V<sub>6</sub>FeRh (No. 65)
functional: r2SCAN + spin-orbit coupling
spin contribution to the magnetization: 0.10 T

La2W3O12 (Pbcn)
functional: r2SCAN0, of the electrons alone, at long wavelengths
RI: 1.559
refractive index anisotropy (Δn): 0.016

BaAl<sub>2</sub>Si<sub>2</sub> (No. 63)
functional: r²SCAN
average interband ε₂ between 800 and 2500 nm: 6.6

MoTeSe/PdSe<sub>2</sub> vdW heterojunction
functional: HSE06 with r2SCAN's spin-orbit shift
computed bandgap of PdSe<sub>2</sub>: 2.25 eV
computed bandgap of MoTeSe: 1.59 eV

Sr<sub>2</sub>MgPt<sub>3</sub>Sn<sub>4</sub> (No. 115)
functional: r²SCAN
ε<sub>2</sub>^inter(0.5 eV): 57
ε<sub>2</sub>^inter(0.75 eV): 32
ε<sub>2</sub>^inter(1 eV): 20
ε<sub>2</sub>^inter(1.25 eV): 17
ε<sub>2</sub>^inter(1.5 eV): 15
ε<sub>2</sub>^inter(2 eV): 10

Y<sub>4</sub>FeSb (No. 15), Mössbauer hyperfine parameters of 121Sb
functional: r²SCAN
Sb Mössbauer shift δ (w.r.t. InSb): 1.44 mm/s
electric quadrupole interaction parameter eQV_zz for antimony: -4.66 mm/s
main component V<sub>zz</sub> of the EFG tensor at Sb: 10.6 ×10²¹ V/m²
asymmetry parameter η of the Sb EFG tensor: 0.01

Ba<sub>2</sub>Zn<sub>4</sub>SnSi<sub>3</sub> (No. 115)
functional: r²SCAN
volume-normalised absorption cross-section of a small spherical particle in water over 400–700 nm: 10 μm²/μm³
volume-normalised absorption cross-section of a small spherical particle in water over 700–1350 nm: 6.7 μm²/μm³

ordered Cs0.5Rb0.5GdS2 (P-6m2)
functional: r2SCAN+rVV10
nearest-neighbour Gd–S distance: 2.79 Å
nearest-neighbour Rb–S distance: 3.31 Å
nearest-neighbour Cs–S distance: 3.46 Å

As4Te4ICl3 (R3m), (0001) surface
functional: r2SCAN+rVV10
surface formation energy: 0.2 J/m²

trigonal CaMg<sub>2</sub>As<sub>2</sub>(0001) grown on ferroelectric orthorhombic ZrO<sub>2</sub>(100)
functional: r2SCAN+rVV10 with HSE06 band edges
VBM of CaMg<sub>2</sub>As<sub>2</sub> relative to ZrO<sub>2</sub>: 4.37 eV
CBM of CaMg<sub>2</sub>As<sub>2</sub> relative to ZrO<sub>2</sub>: 0.713 eV

CuPt-ordered In<sub>0.5</sub>Ga<sub>0.5</sub>P (No. 160)
functional: HSE06 + spin-orbit coupling
Seebeck coefficient S of the undoped material at 900 K: -426 uV/K

monoclinic zirconium dioxide (No. 14), Cl–N complex (Cl<sub>O</sub>–N<sub>O</sub>)
functional: HSE06
remark: Cl_O–N_O(+6) may not be converged; shallow levels aren't counted
upper limit of the stable charge-state range: 6 e

Y<sub>3</sub>FeO<sub>6</sub> (No. 36), calculated at 600 K
functional: r2SCAN+U
force from third-order IFCs as % of that from second-order IFCs at classical thermal displacements: 22
percent 4-phonon contribution to τ⁻¹ of heat-carrying phonons: 10
coherence contribution to lattice thermal conductivity in percent: 23

Hf<sub>2</sub>GeO<sub>6</sub> (No. 12)
functional: r2SCAN+U
magnetic moment: 0.0 μB/atom

Ba<sub>4</sub>As<sub>2</sub>I (No. 166)
functional: r2SCAN+rVV10
average volume per atom: 46 Å³/atom

Mn3Se2S2 (P-1)
functional: r²SCAN
ratio of bulk to shear moduli (K/G): 1.92
longitudinal acoustic velocity: 4.26 km/s
shear wave velocity: 2.36 km/s
average sound velocity: 2.63 km/s
Debye temperature T<sub>D</sub>: 290 K
minimum lattice thermal conductivity: 0.69 W m⁻¹ K⁻¹

bcc iron (No. 229), double counting: fixed, bands: r2scan, kelvin: 600
functional: r2SCAN+DMFT at 600 K with a fixed double counting
minimum of the magnetic-ion character at the VBM and at the CBM (DMFT, 0 if gapless or if the gap is set by a wide band): 0.00 %

TbCoGa<sub>5</sub> (No. 123)
functional: r²SCAN
rigidity modulus: 62.5 GPa
E: 155 GPa
Poisson's ratio ν: 0.24
calculated density: 7.94 g cm⁻³
incompressibility K: 97.5 GPa
A<sub>U</sub>: 0.07

C<sub>26</sub>H<sub>26</sub>Cu<sub>2</sub>N<sub>8</sub>O<sub>8</sub> (No. 2)
functional: r2SCAN+rVV10
nearest-neighbour C–H distance: 1.08 Å
nearest-neighbour C–O distance: 1.24 Å
nearest-neighbour C–N distance: 1.33 Å
C–C nearest-neighbor distance: 1.36 Å
nearest-neighbour Cu–N distance: 1.95 Å

Cd5HgS3Te3 (Cm)
functional: r²SCAN
harmonic average of the effective mass of holes over crystal directions: 0.230 m_0

Ca<sub>2</sub>NiWO<sub>6</sub> (No. 12)
functional: HSE06
largest absolute integrated magnetization in any Ni atomic sphere: 1.72 μ_B
experiment: Ca2NiWO6 (P21/c): ordered moment 1.94 μB (for Ni, at 10 K, by neutron diffraction, on a powder)

ZnSiAsP (No. 24)
functional: AMSET without the carriers' screening of phonons (r2SCAN's bands fitted to HSE06's, with spin-orbit coupling)
polar optical phonon (POP) fraction of intrinsic electron scattering at 600 K: 94 %
AMSET n-type PF_best/PF_worst at 600 K and the optimal doping for the best axis: 1.4
maximum n-type power factor along the best axis at 600 K (AMSET): 45.2 μW/(cm K²)
electron conductivity σ<sub>n</sub> at 600 K (10¹⁹ electrons/cm³, AMSET): 148 S/cm
μ<sub>n</sub> from AMSET at 600 K and 10¹⁹ electrons/cm³: 92 cm²/Vs

CdGeN2 (Pna21), interstitial N
functional: r2SCAN with HSE06 band edges
remark: further charges may be stable
ε(3+/2+) − E<sub>v</sub>: 0.35 eV
E<sub>c</sub> − ε(3+/2+): 1.92 eV
ε(2+/+) − E<sub>v</sub>: 1.06 eV
E<sub>c</sub> − ε(2+/+): 1.20 eV
ε(+/0) − E<sub>v</sub>: 1.78 eV
E<sub>c</sub> − ε(+/0): 0.48 eV

CdSn<sub>2</sub>Te<sub>2</sub>Se (No. 5), cell parameters taken from PbSn<sub>2</sub>Te<sub>2</sub>Se
functional: HSE06
remark: doubtful
computed band gap E<sub>g</sub>: 0.3 eV

GaAl<sub>2</sub>BSb<sub>4</sub> (No. 160)
functional: r²SCAN
lowest optical-branch frequency at the BZ center (negative for an imaginary mode): 42.96 1/cm

Cs<sub>2</sub>NaSb (No. 63)
functional: r2SCAN+rVV10
heat of formation: -0.6 eV atom⁻¹

BaGe(BO<sub>3</sub>)<sub>2</sub> (No. 148)
functional: r2SCAN shifted to the HSE06 gap
absorption threshold for vertical transitions at α = 1 μm⁻¹: 6.40 eV
computed onset–gap separation (E<sub>onset</sub> − E<sub>gap</sub>): 0.26 eV
absorption threshold for vertical transitions at α = 10 μm⁻¹: 6.86 eV
α at 589 nm (direct transitions only): 0.00 per μm
η<sub>max</sub> of an ideal 0.5 μm thick solar cell (direct transitions only): 0.0 %

CsSc(HPO<sub>4</sub>)<sub>2</sub> (No. 14)
functional: r²SCAN
ratio of bulk to shear moduli (K/G): 1.63
longitudinal acoustic velocity: 5.00 km/s
shear wave velocity: 2.91 km/s
average sound velocity: 3.22 km/s
Debye temperature T<sub>D</sub>: 409 K
minimum lattice thermal conductivity: 1.1 W m⁻¹ K⁻¹

Rb<sub>8</sub>Au<sub>5</sub>Br (No. 82)
functional: r²SCAN
average volume per atom: 40 Å³/atom

La<sub>4</sub>Ir<sub>2</sub>In<sub>5</sub> (No. 10)
functional: r²SCAN
mean atoms-in-molecules (AIM) basin volume for La: 23.2 Å³
mean atoms-in-molecules (AIM) basin volume for Ir: 26.0 Å³
mean atoms-in-molecules (AIM) basin volume for In: 31.3 Å³

calcium peroxide (CaO<sub>2</sub>) (No. 71)
functional: DD-RSH-CAM
computed band gap E<sub>g</sub>: 6.6 eV

beryllium phosphorus nitride (BeP<sub>2</sub>N<sub>4</sub>) (No. 148)
functional: r²SCAN
distance to the convex hull: 0.0 meV per atom
E<sub>coh</sub>: 5.10 eV atom⁻¹
calculated density: 3.25 g cm⁻³